Simulation summary

CdAg2GeTe2Se2 [C2], -0.75% equibiaxial strain in (100)
functional: PET-OMAD-S (machine-learned potential)
average volume per atom: 28.2 Å3/atom

cesium protactinium uranium oxide Cs4PaU3O12 [Im-3m]
functional: r²SCAN+U
net magnetization: 0.00 μB per atom

rubidium cerium titanium sulfide Rb2Ce2TiS6 [C2/m]
functional: r²SCAN+rVV10
magnetization: 0.074 T
spin polarisation at the Fermi level: 100 %

intermetallic Zr2RuRh [P4/mmm]
functional: r²SCAN
remark: metallic, and in good metals electrons carry most of the heat
B/G: 3.76
compressional wave velocity: 5.18 km/s
v_t: 2.30 km/s
average speed of sound: 2.59 km/s
Θ_D: 298 K
minimum lattice contribution to the thermal conductivity: 0.81 W/m·K

Ag2TiNbS4 [P3]
functional: r²SCAN+rVV10
average volume per atom: 18.6 Å3/atom

wurtzite BP [P63mc]
functional: r²SCAN
energy above the hull (EAH): 14 meV atom⁻¹
cohesive energy of the solid: 5.26 eV per atom
mass density: 2.97 g/cm3
measured: BP (F-43m): cohesive energy 5.14 eV per atom (with the zero-point energy taken out); BP (sphalerite, F-43m): density 2.97 g/cm³ (theoretical (X-ray) density)

rubidium osmium oxide Rb4OsO4 [I4/m]
functional: r²SCAN
heat of formation: -1.42 eV per atom

intermetallic NiCu [I41/amd]
functional: r²SCAN
Curie temperature (Tc): 167 K
magnetic ordering temperature in the mean-field approximation: 258 K
Curie–Weiss θ: 258 K
magnon energy bandwidth: 573 meV

cubic Y2O3(110) on tetragonal InGaSb2(112) [zincblende (110)]
functional: r²SCAN+rVV10
work of separation per unit area: 0.52 J/m^2
shortest interfacial contact distance: 2.12 Å
interfacial dipole shift: -1.02 eV

vanadium fluoride VF4 [Pmna]
functional: r²SCAN+U+rVV10
conduction-band effective mass along a: 18 m0
conduction-band effective mass along c: 25 m0
b-axis electron effective mass: 34 m0

Hf5C4N [Immm]
functional: r²SCAN
Hf 5d partial density of states at the Fermi level per eV per Hf atom: 0.17
C 2p partial density of states at the Fermi level per eV per C atom: 0.12
N 2p partial density of states at the Fermi level per eV per N atom: 0.069

intermetallic VCo3 [Pm-3m]
functional: r²SCAN
distance between the nearest vanadium and cobalt atoms: 2.48 Å

barium tin sulfide Ba2SnS4 [P21/c], p-type carriers
functional: r²SCAN+SOC
Seebeck coefficient at 300 K and a carrier concentration of 1e+18 cm⁻³: 681 μV K⁻¹
Seebeck coefficient at 300 K and a carrier concentration of 1e+19 cm⁻³: 483 μV K⁻¹
Seebeck coefficient at 300 K and a carrier concentration of 1e+20 cm⁻³: 286 μV K⁻¹
Seebeck coefficient at 300 K and a carrier concentration of 1e+21 cm⁻³: 92 μV K⁻¹

zirconium ruthenium platinum silicide Zr2RuPt3Si4 [P-4m2], pressurized to 5 GPa
functional: PBEsol+DMFT
computed energy band gap: 0.00 eV

barium titanium ruthenium oxide Ba4TiRuO8 [Cmmm], under uniaxial strain of -1% in the [010] direction
functional: r²SCAN
average volume per atom: 15.3 Å3/atom

TiOS [P21/m]
functional: r²SCAN+rVV10
average volume per atom: 16.4 Å3/atom